formula, symmetry, system, theory, remark, result, experiment
CuPdV3, #107, -, PBEsol+DMFT, -, electronic heat capacity coefficient 11.060 mJ/(mol K²), -
"amorphous Ta–Hf–Al–O (15.9 at.% Ta, 8.9 at.% Hf, 7 at.% Al and 68.2 at.% O)", -, -, r2SCAN+rVV10, a learned potential made the glass, vibrational entropy S_vib at 300 K 2.29 k_B per atom; vibrational zero-point energy 74.4 meV/atom, -
AgAs4Pd3Sr2, #115, -, DFT-r2SCAN, -, ΔE_hull 21 meV/atom; cohesive energy of the solid 3.79 eV per atom; electronic DOS g(E_F) 0.30 per eV per atom; bare Sommerfeld coefficient 7.0 mJ/(mol K²); ρ_calc 7.32 g/cm3, -
MnP, #62, "double counting: fixed, bands: pbesol, kelvin: 600", "PBEsol+DMFT at 600 K with a fixed double counting, paramagnetic", -, "DMFT spectral gap in the paramagnetic state 0.0 eV; m*/m_band (DMFT) 1.60; DMFT Sommerfeld coefficient C_el/T per formula unit 7.9 mJ/(mol K²); max. long-lived local moment m_z (DMFT, PM phase) 0.60 μ_B; maximum DMFT instantaneous local moment √⟨m_z²⟩ 1.93 μ_B", "MnP (Pnma): band gap = 0 eV (a metal, no gap), Sommerfeld coefficient = 8.3 mJ/(mol K²) (roughly)"
As2Mo, #12, starting from the C2 structure, DFT-PBEsol, -, lowest optical phonon frequency at Γ (imaginary shown as negative) 138.5 cm-1; directionally averaged linear coefficient of thermal expansion (CTE) at 300 K 7.812 ×10⁻⁶ K⁻¹; Grüneisen constant γ at 300 K 1.556; heat capacity C_p at 300 K 70.86 J/(mol K); entropy S at T = 298.15 K 87.54 J/(mol K), -
Ge2MnZr, #129, -, DFT-r2SCAN, -, ΔE_hull 5 meV/atom; cohesive energy of the solid 4.71 eV per atom; electronic DOS g(E_F) 0.36 per eV per atom; bare Sommerfeld coefficient 3.36 mJ/(mol K²); ρ_calc 7.02 g/cm3, -
IrLa8Pt5, #82, -, DFT-r2SCAN, -, ΔE_hull 6 meV/atom; cohesive energy of the solid 5.85 eV per atom; electronic DOS g(E_F) 1.04 per eV per atom; bare Sommerfeld coefficient 34.4 mJ/(mol K²); ρ_calc 9.95 g/cm3; heat of formation with spin-orbit effects included -1.037 eV per atom, -
amorphous As13Ge10Te77, -, -, r2SCAN+rVV10, a learned potential made the glass, vibrational entropy S_vib at 300 K 5.88 k_B per atom; vibrational zero-point energy 19.0 meV/atom, -
GaSb, -, P = 2 GPa, PET-OMAD-S (machine-learned potential), -, directionally averaged linear coefficient of thermal expansion (CTE) at 300 K 4.172 ×10⁻⁶ K⁻¹; Grüneisen constant γ at 300 K 0.502; heat capacity C_p at 300 K 47.54 J/(mol K); entropy S at T = 298.15 K 77.74 J/(mol K), "GaSb (F-43m) at ambient pressure: Grüneisen parameter = 0.75 (high-temperature value, thermal expansion), heat capacity = 11.6 cal/(mol K) (298 K, calorimetry), standard entropy = 18.18 cal/(mol K) (298.15 K); GaSb (zincblende, F-43m) at ambient pressure: linear thermal expansion coefficient = 6.9 10⁻⁶/K (300 K)"
Se2TlYb, #166, -, r2SCAN+rVV10, -, ΔE_hull 0.0 meV/atom; cohesive energy of the solid 3.91 eV per atom; electronic DOS g(E_F) 0.66 per eV per atom; bare Sommerfeld coefficient 6.20 mJ/(mol K²); ρ_calc 8.05 g/cm3; heat of formation with spin-orbit effects included -1.395 eV per atom, -
Cr7Ga3, #12, +4.5% strain applied along the [010] axis, PBEsol+DMFT, -, electronic heat capacity coefficient 54.11 mJ/(mol K²), -
Al3NbRh2, #123, -, PBEsol+DMFT, -, electronic heat capacity coefficient 6.540 mJ/(mol K²), -
Co2CrIn, #225, -, DFT-r2SCAN, -, ΔE_hull 209 meV/atom; cohesive energy of the solid 3.63 eV per atom; electronic DOS g(E_F) 0.82 per eV per atom; bare Sommerfeld coefficient 7.76 mJ/(mol K²); ρ_calc 8.65 g/cm3, -
RhYZn, #63, -, DFT-r2SCAN, -, ΔE_hull 16 meV/atom; cohesive energy of the solid 4.41 eV per atom; electronic DOS g(E_F) 0.51 per eV per atom; bare Sommerfeld coefficient 3.60 mJ/(mol K²); ρ_calc 7.59 g/cm3, -
HfMg2Zn6, #71, -, DFT-r2SCAN, -, ΔE_hull 113 meV/atom; cohesive energy of the solid 2.17 eV per atom; electronic DOS g(E_F) 0.33 per eV per atom; bare Sommerfeld coefficient 7.02 mJ/(mol K²); ρ_calc 6.96 g/cm3; heat of formation with spin-orbit effects included -0.101 eV per atom, -
NaCl-type BrRb, -, -, r2SCAN+rVV10, -, vibrational entropy S_vib at T = 50 K 24.8 J/(mol K); vibrational entropy S_vib at T = 100 K 53.0 J/(mol K); vibrational entropy S_vib at T = 200 K 85.6 J/(mol K); vibrational entropy S_vib at T = 298 K 105.2 J/(mol K); vibrational entropy S_vib at T = 600 K 139.8 J/(mol K); vibrational entropy S_vib at T = 1000 K 165.4 J/(mol K), standard entropy = 108.9 J/(mol K) (298 K)
Hf3Co8Au, R3m, -, PBEsol+DMFT, -, electronic heat capacity coefficient 55.50 mJ/(mol K²), -
Co2GaGePt, #38, P = 6 GPa, PBEsol+DMFT, -, electronic heat capacity coefficient 43.130 mJ/(mol K²), -
Ti3SiC2, P63/mmc, -, DFT-r2SCAN, -, superconducting gap Δ 0.060 meV; London penetration depth λ_L 54 nm; SC coherence length (ξ) 1200 nm; Sommerfeld constant γ including the electron-phonon factor (1 + λ) 7.2 mJ/(K² mol of formula units); D(E_F) including both spins 0.37 per eV per atom; plasma frequency 4.3 eV, "Sommerfeld coefficient = 5.208 mJ/(mol K²) (from 2 to 10 K, by low-temperature calorimetry)"
ordered Ge0.5Si0.5, #51, -, DFT-r2SCAN, -, C_V at 50 K 4.2 J/(mol K); C_V at 100 K 10.4 J/(mol K); C_V at 200 K 18.2 J/(mol K); C_V at 298 K 21.4 J/(mol K); C_V at 600 K 24.0 J/(mol K); C_V at 1000 K 24.6 J/(mol K), -
PPtSc, #62, -, DFT-r2SCAN, -, C_V at 50 K 20.1 J/(mol K); C_V at 100 K 40.5 J/(mol K); C_V at 200 K 61.2 J/(mol K); C_V at 298 K 68.1 J/(mol K); C_V at 600 K 72.9 J/(mol K); C_V at 1000 K 74.1 J/(mol K), -
AlFe3Ni12, #123, -, DFT-r2SCAN, -, ΔE_hull 0.0 meV/atom; cohesive energy of the solid 4.79 eV per atom; electronic DOS g(E_F) 0.52 per eV per atom; bare Sommerfeld coefficient 19.7 mJ/(mol K²); ρ_calc 8.58 g/cm3, -
CHf2N5Ti4, #156, -, PBEsol+DMFT, -, electronic heat capacity coefficient 10.79 mJ/(mol K²), -
SrRhBi, P21/m, -, PBEsol+DMFT, -, electronic heat capacity coefficient 4.563 mJ/(mol K²), -